First-principles data

| formula | symmetry | case | theory | remark | result | experimental value |
|---|---|---|---|---|---|---|
| Co2VSi2 | I4/mmm | on the lattice of Co2ZrSi2 | PBEsol+DMFT | - | electronic heat capacity coefficient γ 32.825 mJ/(mol K²) | - |
| Ni3Pd4 | C2/m | - | DFT-r2SCAN | - | energy above hull 50 meV/atom; cohesive energy 4.30 eV/atom; states at Fermi level 1.01 per eV per atom; unenhanced Sommerfeld coefficient 16.59 mJ/(mol K²); density 10.73 g/cm³ | - |
| Hf4Pd | I4/mmm | - | PBEsol+DMFT | - | electronic heat capacity coefficient γ 11.615 mJ/(mol K²) | - |
| Sr7Ru6O21 | R3 | - | DFT-r2SCAN | - | energy above hull 4 meV/atom; cohesive energy 5.31 eV/atom; states at Fermi level 0.08 per eV per atom; unenhanced Sommerfeld coefficient 6.1 mJ/(mol K²); density 6.11 g/cm³ | - |
| RhGe | Pnma | - | PBEsol+DMFT | - | electronic heat capacity coefficient γ 2.456 mJ/(mol K²) | Sommerfeld coefficient 3.54 mJ/(mol K²) (below 6 K, from the heat capacity, on a polycrystal) |
| FePt12Ga3 | P4/mmm | - | DFT-r2SCAN | - | energy above hull 14 meV/atom; cohesive energy 5.50 eV/atom; states at Fermi level 0.63 per eV per atom; unenhanced Sommerfeld coefficient 23.7 mJ/(mol K²); density 18.2 g/cm³; formation energy with spin-orbit coupling -0.393 eV/atom | - |
| MnAu6Zn12 | R-3 | - | DFT-r2SCAN | - | energy above hull 29 meV/atom; cohesive energy 2.36 eV/atom; states at Fermi level 0.26 per eV per atom; unenhanced Sommerfeld coefficient 11.6 mJ/(mol K²); density 11.31 g/cm³; formation energy with spin-orbit coupling -0.189 eV/atom | - |
| MnAu7 | I4/mmm | - | DFT-r2SCAN | - | energy above hull 7 meV/atom; cohesive energy 3.52 eV/atom; states at Fermi level 0.28 per eV per atom; unenhanced Sommerfeld coefficient 5.20 mJ/(mol K²); density 17.24 g/cm³; formation energy with spin-orbit coupling -0.123 eV/atom | - |
| Ba3Ag2S4 | C2/m | - | r2SCAN+rVV10 | - | isochoric heat capacity (50 K) 96.3 J/(mol K); isochoric heat capacity (100 K) 163.8 J/(mol K); isochoric heat capacity (200 K) 205.2 J/(mol K); isochoric heat capacity (298 K) 215.1 J/(mol K); isochoric heat capacity (600 K) 222.3 J/(mol K); isochoric heat capacity (1000 K) 223.2 J/(mol K) | - |
| CaCu3O4 | Cmmm | -1% uniaxial strain along [010] | PBEsol+DMFT | - | electronic heat capacity coefficient γ 25.400 mJ/(mol K²) | - |
| TiNb2P | Cmcm | - | DFT-r2SCAN | - | energy above hull 56 meV/atom; cohesive energy 6.00 eV/atom; states at Fermi level 0.52 per eV per atom; unenhanced Sommerfeld coefficient 4.84 mJ/(mol K²); density 6.70 g/cm³ | - |
| Mo2IrNi | Pmmm | - | PBEsol+DMFT | - | electronic heat capacity coefficient γ 8.488 mJ/(mol K²) | - |
| Mn2NiPt6 | Fmmm | - | DFT-r2SCAN | - | energy above hull 43 meV/atom; cohesive energy 5.44 eV/atom; states at Fermi level 0.61 per eV per atom; unenhanced Sommerfeld coefficient 12.96 mJ/(mol K²); density 17.06 g/cm³; formation energy with spin-orbit coupling -0.397 eV/atom | - |
| SrAlPdGe2 | I-4m2 | - | PBEsol+DMFT | - | electronic heat capacity coefficient γ 2.890 mJ/(mol K²) | - |
| Zr3TiZn4 | P4/mmm | - | DFT-r2SCAN | - | energy above hull 14 meV/atom; cohesive energy 3.75 eV/atom; states at Fermi level 0.19 per eV per atom; unenhanced Sommerfeld coefficient 3.68 mJ/(mol K²); density 6.89 g/cm³ | - |
| Ni2GaAl | Fm-3m | - | DFT-PBEsol | - | lowest optical phonon at the zone centre (negative if imaginary) 161.6 cm⁻¹; mean linear thermal expansion coefficient at 300 K 13.46 10⁻⁶/K; mean Grüneisen parameter at 300 K 2.173; heat capacity at constant pressure at 300 K 95.40 J/(mol K); entropy at 298.15 K 119.48 J/(mol K) | - |
| ZrMoN2 | P-6m2 | - | DFT-PBEsol | - | entropy at 298.15 K 76.44 J/(mol K) | - |
| orthorhombic Li4SnS4 | - | - | DFT-r2SCAN | - | vibrational entropy (50 K) 22.5 J/(mol K); vibrational entropy (100 K) 70.2 J/(mol K); vibrational entropy (200 K) 166.5 J/(mol K); vibrational entropy (298 K) 240.3 J/(mol K); vibrational entropy (600 K) 386.1 J/(mol K); vibrational entropy (1000 K) 498.6 J/(mol K) | - |
| LaCoNiH6 | P-6m2 | - | DFT-r2SCAN | - | energy above hull 46 meV/atom; cohesive energy 3.43 eV/atom; states at Fermi level 0.18 per eV per atom; unenhanced Sommerfeld coefficient 3.87 mJ/(mol K²); density 5.73 g/cm³ | - |
| Y5Co5In | Cmcm | - | DFT-r2SCAN | - | energy above hull 81 meV/atom; cohesive energy 4.40 eV/atom; states at Fermi level 0.54 per eV per atom; unenhanced Sommerfeld coefficient 14.1 mJ/(mol K²); density 6.27 g/cm³ | - |
| amorphous Sb34As22Se44 | - | - | r2SCAN+rVV10 | a learned potential made the glass | vibrational entropy at 300 K 5.29 k_B per atom; zero-point energy 22.9 meV/atom | - |
| Gd3NCl6 | P-1 | - | DFT-r2SCAN | - | vibrational entropy (50 K) 48 J/(mol K); vibrational entropy (100 K) 131 J/(mol K); vibrational entropy (200 K) 261 J/(mol K); vibrational entropy (298 K) 349 J/(mol K); vibrational entropy (600 K) 515 J/(mol K); vibrational entropy (1000 K) 641 J/(mol K) | - |
| In7GaP8 | F-43m | - | r2SCAN+rVV10 | - | isochoric heat capacity (50 K) 112 J/(mol K); isochoric heat capacity (100 K) 208 J/(mol K); isochoric heat capacity (200 K) 318 J/(mol K); isochoric heat capacity (298 K) 358 J/(mol K); isochoric heat capacity (600 K) 389 J/(mol K); isochoric heat capacity (1000 K) 395 J/(mol K) | - |
| NiCu4Ag2Zn | P4/mmm | - | PBEsol+DMFT | - | electronic heat capacity coefficient γ 11.304 mJ/(mol K²) | - |